DFT results

Experiment gives YbS (Fm-3m) a volume of 22.87 Å³/atom (diffraction). We ran r²SCAN+rVV10 on NaCl-type ytterbium(II) sulfide and found that its atomic volume is 21.1 Å³ per atom.
When Ti2RuNi2Al5 (P4/mmm, #123) is calculated with r2SCAN meta-GGA, the atomic volume is 13.9 Å³ per atom.
We ran r²SCAN+rVV10 on RbK2Bi (Fm-3m) and found that its atomic volume is 39.7 Å³ per atom.
When Ni2SiP (Pnma, #62) is calculated with r2SCAN meta-GGA, the atomic volume is 12.4 Å³ per atom.